Simulation summary

Calculations on zinc blende beryllium selenide (geometry: r2SCAN) with evGW0 yield a calculated energy gap of 4.39 eV. As measured, it has a band gap of 4.2 eV.
With r2SCANh, we obtain for Na2BiTi2NbO3F12 [Cc, No. 9] a calculated energy gap of 5.07 eV.
With r2SCAN+rVV10, we obtain for C8H20N2O9 [C2/c, No. 15] a calculated energy gap of 3.84 eV.
With WC, we obtain for In2GaBAs4 [Pmm2] a calculated energy gap of 0.00 eV.
Calculations on Cu2B2S3Se [C2, No. 5] (-2% (001) biaxial strain) with mBJ yield a calculated energy gap of 2.09 eV.
Calculations on CuTaO3F [P-1, No. 2] with r2SCAN+U yield a calculated energy gap of 2.25 eV.
Calculations on K2TeAt6 [I4/m, No. 87] with DD-RSH-CAM yield a calculated energy gap of 1.96 eV.
Calculations on Hf2PtS5Se [P3m1, No. 156] with HSE06+D3(BJ) yield a calculated energy gap of 0.96 eV.
With DFT (r2SCAN), we obtain for Y2Co3Sn5 [Cmc21, No. 36] a calculated energy gap of 0.00 eV.
With hybrid DFT (HSE06), we obtain for SrAl2Si2O8 [P21/c] a calculated energy gap of 6.70 eV.
With hybrid DFT (HSE06), we obtain for Rb2NaYCl6 [P21/c, No. 14] a calculated energy gap of 6.74 eV.
Calculations on ZrTi2Co [Cmcm, No. 63] with DFT (r2SCAN) yield a calculated energy gap of 0.00 eV.
With hybrid DFT (HSE06), we obtain for C17H12F12N12 [I-4] a calculated energy gap of 6.28 eV.
Calculations on NaTlCeS3 [P21/m, No. 11] with hybrid DFT (HSE06) yield a calculated energy gap of 1.42 eV.
With r2SCAN0, we obtain for defect chalcopyrite cadmium indium telluride a calculated energy gap of 2.61 eV. In the lab, it shows a band gap of 1.27 eV (optical absorption).
With hybrid DFT (HSE06), we obtain for Ba2SrNpO6 [P21/c, No. 14] a calculated energy gap of 4.37 eV.
With hybrid DFT (HSE06), we obtain for CsRbInSb2 [Pnma] a calculated energy gap of 1.27 eV.
Calculations on Nb2NiBi [P21/m, No. 11] (-0.5% (010) biaxial strain) with DFT (r2SCAN) yield a calculated energy gap of 0.00 eV.
Calculations on Na3CrCl6 [P-31c, No. 163] with hybrid DFT (HSE06) yield a calculated energy gap of 4.35 eV.
Calculations on 1T-zirconium disulfide with evGW0@r2SCAN yield a calculated energy gap of 1.90 eV. Measurements on it find a band gap of 1.7 eV (1T).
Calculations on YMoN3 [Ama2] (+1.5% biaxial strain in the (010) plane, other dimensions held) with MN15 yield a calculated energy gap of 3.70 eV.
With hybrid DFT (HSE06), we obtain for Ca2BiIrO6 [P21/c, No. 14] a calculated energy gap of 0.44 eV.
With r2SCAN+U, we obtain for lithium iron arsenate (LiFeAsO4) [I-4, No. 82] a calculated energy gap of 1.92 eV.
Calculations on C5H10N2O6 [P21] (at 6 GPa) with HSE06+D3(BJ) yield a calculated energy gap of 6.51 eV.
Calculations on calcium carbonate (CaCO3) [Imm2, No. 44] with hybrid DFT (HSE06) yield a calculated energy gap of 6.60 eV.
With hybrid DFT (HSE06), we obtain for Cs4CeF7 [C2/m, No. 12] a calculated energy gap of 3.64 eV.
Calculations on SmSI-type hafnium nitride chloride with r2SCAN+rVV10 yield a calculated energy gap of 2.48 eV. Experiment gives it a band gap of 3.5 eV (β, indirect, approximate).
With DFT (r2SCAN), we obtain for ScPt3Ge2 [C2/m, No. 12] a calculated energy gap of 0.00 eV.
Calculations on a (11-20)-oriented Ba2Pd6GeAs surface [R-3m, No. 166] (film thickness 13.3 Å) with hybrid DFT (HSE06) yield a calculated energy gap of 0.00 eV.
With vdW-DF3-opt1, we obtain for Sr3MoO6 [C2/m] a calculated energy gap of 2.19 eV.
With optB88-vdW, we obtain for Ti4ZrS5Se5 [P3m1, No. 156] a calculated energy gap of 0.00 eV.
With DFT (r2SCAN), we obtain for Co2GaAs [P21, No. 4] a calculated energy gap of 0.00 eV.